We ran PET-OMat-S (machine-learned potential) on the Rh-Ni-Ru-Al compound Rh3Ni3Ru2Al8 (space group P4/mmm) (remark: without LO-TO splitting) and found that its highest-frequency Γ mode without LO–TO splitting is 382 cm-1.

We ran r2SCAN on Cd2Zn2SSe3 (space group P3m1) (remark: without LO-TO splitting) and found that its highest-frequency Γ mode without LO–TO splitting is 314 cm-1.

When lutetium sesquisulfide (space group R-3) is calculated with PBEsol (remark: without LO-TO splitting), the highest-frequency Γ mode without LO–TO splitting is 343 cm-1. Experimentally, Lu2S3 (R-3c) has a highest zone-centre phonon of 312 cm⁻¹ (doped, highest Raman peak).

We ran PBEsol on Ni2Sn (space group P4/nmm) (remark: without LO-TO splitting) and found that its highest-frequency Γ mode without LO–TO splitting is 250 cm-1.

When the Mg-In-Sn compound Mg7InSn2 (space group I4/mmm) is calculated with PBEsol (remark: without LO-TO splitting), the highest-frequency Γ mode without LO–TO splitting is 259 cm-1.

We ran PBEsol on Li3YSc2S3Te3 (space group P31m) (+0.8% (10-10) biaxial strain) (remark: without LO-TO splitting) and found that its highest-frequency Γ mode without LO–TO splitting is 375 cm-1.

We ran r2SCAN+rVV10 on ordered Hf0.5Ti0.5S2 (space group C2/c) (remark: without LO-TO splitting) and found that its highest-frequency Γ mode without LO–TO splitting is 347 cm-1.

When the magnesium nickel oxide Mg7NiO8 (space group P4/mmm) is calculated with r2SCAN+U (remark: without LO-TO splitting), the highest-frequency Γ mode without LO–TO splitting is 629 cm-1.

When Rb5AuO2Te (space group P4/mmm) is calculated with HISS (remark: without LO-TO splitting), the highest-frequency Γ mode without LO–TO splitting is 610 cm-1.

We ran r2SCAN on chalcopyrite zinc tin diphosphide (space group I-42d) (-0.8% axial strain in the [001] direction) (remark: without LO-TO splitting) and found that its highest-frequency Γ mode without LO–TO splitting is 357 cm-1.

We ran r2SCAN+rVV10 on the rubidium terbium zinc telluride RbTbZnTe3 (space group Cmcm) (remark: without LO-TO splitting) and found that its highest-frequency Γ mode without LO–TO splitting is 188 cm-1.

When NaLiCu2Br4 (space group I222) is calculated with HSE06 (remark: without LO-TO splitting), the highest-frequency Γ mode without LO–TO splitting is 312 cm-1.